Calculated properties

| compound | symmetry | system | theory | remark | result | measured |
|---|---|---|---|---|---|---|
| Ge3Sb2S6 | R3m | - | r²SCAN+rVV10 | without LO-TO splitting | highest Γ-point phonon frequency 319 cm-1 | - |
| Y2Mo3Ge4 | P2_1/c | - | r2SCAN | - | plasma frequency 1.60 eV; root-mean-square Fermi velocity 2.33 ×10⁵ m/s; ρ·λ 48.7 ×10⁻¹⁶ Ω m²; minimum plasma frequency 1.36 eV; Drude plasma energy (maximum over directions) 1.72 eV; best-axis ρλ 42.3 ×10⁻¹⁶ Ω m² | - |
| Sc4Hf3O12 | P-1 | interstitial Li | r²SCAN, against HSE06's band edges | - | donor level below the CBM 0.62 eV; ionization energy of the deepest defect level, measured from the nearer band edge 0.62 eV | - |
| C5H9LuN2O8 | C222_1 | - | r2SCAN | signs depend on the cell's orientation | frequency-doubling coefficient d14 0.30 pm/V | - |
| Rb3Mg2NpS6 | C2/m | - | r²SCAN+rVV10 | - | principal component of the electric field gradient at the magnesium site 0.22 ×10²¹ V/m²; η of the EFG at Mg 0.43; Mg quadrupolar coupling constant C_Q (absolute value) 1.08 MHz; highest ν_NQR(Mg) 0.313 MHz | - |
| Zr12AgZn3 | P4/mmm | - | r2SCAN | - | shear modulus 40.8 GPa; E 107 GPa; Poisson's coefficient ν 0.32; ρ 7.03 g cm⁻³; K 97.6 GPa; universal anisotropy index A^U 0.16 | - |
| Sc2TeO6 | P4_2/mnm | - | r2SCAN | - | volume per atom 11.8 Å³ per atom | - |
| SrZnO2 | R-3m | - | MACE-MPA-0 (machine-learned potential) | - | volume per atom 19.4 Å³ per atom | SrZnO2 (Pnma): volume = 13.90 Å³/atom (diffraction) |